## Sr2Pt3O8 (R-3m, #166)
GW (G0W0 from r²SCAN) results
calculated minimum direct energy gap: 2.76 eV
renormalisation factor Z at the valence-band maximum: 0.75
QP renormalization factor Z_CBM: 0.76
bandgap calculated with spin–orbit coupling (SOC): 2.66 eV
calculated smallest direct gap including spin–orbit coupling (SOC): 2.83 eV

## Cs3HoSb2 (Ibam)
HSE results
remark: 4f levels left out
calculated minimum direct energy gap: 1.41 eV
bandgap calculated with spin–orbit coupling (SOC): 1.38 eV
calculated smallest direct gap including spin–orbit coupling (SOC): 1.38 eV

## C8H24F6N7NiP (P-1)
HSE results
calculated minimum direct energy gap: 4.77 eV

## Li2Ni3SbO8 (R-3, #148)
HSE results
calculated minimum direct energy gap: 2.59 eV
bandgap calculated with spin–orbit coupling (SOC): 2.30 eV

## Ba2PbCeO6 (R-3, #148)
HSE results
calculated minimum direct energy gap: 3.76 eV
bandgap calculated with spin–orbit coupling (SOC): 3.64 eV
crystal density: 7.35 g/cm3
energy relative to the most stable decomposition products: -10 meV per atom

## CuC10N2H6I4Cl2 (P-1, #2)
HSE results
calculated minimum direct energy gap: 2.77 eV
bandgap calculated with spin–orbit coupling (SOC): 2.69 eV

## titanyl nitrate (TiO(NO3)2) (Fdd2, #43)
HSE results
calculated minimum direct energy gap: 4.63 eV
crystal density: 2.65 g/cm3
energy relative to the most stable decomposition products: 87 meV per atom

## Y2Zr8O19 (P-4m2, #115)
GW (G0W0 from r²SCAN) results
calculated minimum direct energy gap: 4.02 eV
renormalisation factor Z at the valence-band maximum: 0.77
QP renormalization factor Z_CBM: 0.84
bandgap calculated with spin–orbit coupling (SOC): 3.87 eV
calculated smallest direct gap including spin–orbit coupling (SOC): 4.02 eV
lab value: Zr0.8Y0.2O1.9 (alloy, Fm-3m): optical gap = 6.0 eV (direct allowed transition fit; aerosol-assisted CVD film, Tauc plot)

## C13H18N2OS (Cc, #9)
HSE results
calculated minimum direct energy gap: 4.20 eV
bandgap calculated with spin–orbit coupling (SOC): 4.18 eV

## C15H13ClN2S (P-1, #2)
HSE results
calculated minimum direct energy gap: 3.63 eV
bandgap calculated with spin–orbit coupling (SOC): 3.63 eV

## YAB (YAB)
B3LYP results
calculated minimum direct energy gap: 7.67 eV
lab value: optical gap = 7.5 eV (ultraviolet transmission cutoff)

## beta-chromium phosphate
GW (G0W0 from r²SCAN) results
calculated minimum direct energy gap: 4.53 eV
bandgap calculated with spin–orbit coupling (SOC): 4.20 eV
renormalisation factor Z at the valence-band maximum: 0.75
QP renormalization factor Z_CBM: 0.72

## TlCuCoCl5 (P1, #1)
HSE results
calculated minimum direct energy gap: 1.97 eV
bandgap calculated with spin–orbit coupling (SOC): 1.95 eV

## Rb2TlCrBr6 (P2_1/c, #14)
HSE results
calculated minimum direct energy gap: 2.59 eV
bandgap calculated with spin–orbit coupling (SOC): 2.49 eV

## LaAgTe2 (Amm2, #38)
HSE results
calculated minimum direct energy gap: 1.14 eV
bandgap calculated with spin–orbit coupling (SOC): 0.55 eV
calculated smallest direct gap including spin–orbit coupling (SOC): 1.06 eV

## GaF3·3H2O (R3m, #160)
HSE results
calculated minimum direct energy gap: 7.96 eV
bandgap calculated with spin–orbit coupling (SOC): 7.75 eV

## Ba2As2TeO9 (P-1, #2)
HSE results
calculated minimum direct energy gap: 5.14 eV
bandgap calculated with spin–orbit coupling (SOC): 5.11 eV
calculated smallest direct gap including spin–orbit coupling (SOC): 5.11 eV

## TaNbO5 (Pnma, #62)
HSE results
calculated minimum direct energy gap: 4.01 eV
bandgap calculated with spin–orbit coupling (SOC): 3.75 eV

## AlV2O4 (Imma)
r²SCAN+U results
calculated minimum direct energy gap: 1.13 eV

## ordered Rb0.4Na0.6I (C2/m, #12)
HSE results
calculated minimum direct energy gap: 4.57 eV
bandgap calculated with spin–orbit coupling (SOC): 4.29 eV
calculated smallest direct gap including spin–orbit coupling (SOC): 4.29 eV

## SrTiO3 (Imma)
HSE results
calculated minimum direct energy gap: 3.38 eV
bandgap calculated with spin–orbit coupling (SOC): 3.36 eV
lab value: SrTiO3 (Pm-3m): smallest direct gap = 3.85 eV (spectroscopic ellipsometry at room temperature); SrTiO3 (perovskite, Pm-3m): band gap = 3.3 eV

## BaTi4N6 (Cmcm, #63)
r²SCAN results
calculated minimum direct energy gap: 0.80 eV

## NiV5S8 (F-43m, #216)
HSE results
calculated minimum direct energy gap: 1.12 eV

## ScInHfS5 (I4_1/amd, #141)
r²SCAN+rVV10 results
calculated minimum direct energy gap: 1.51 eV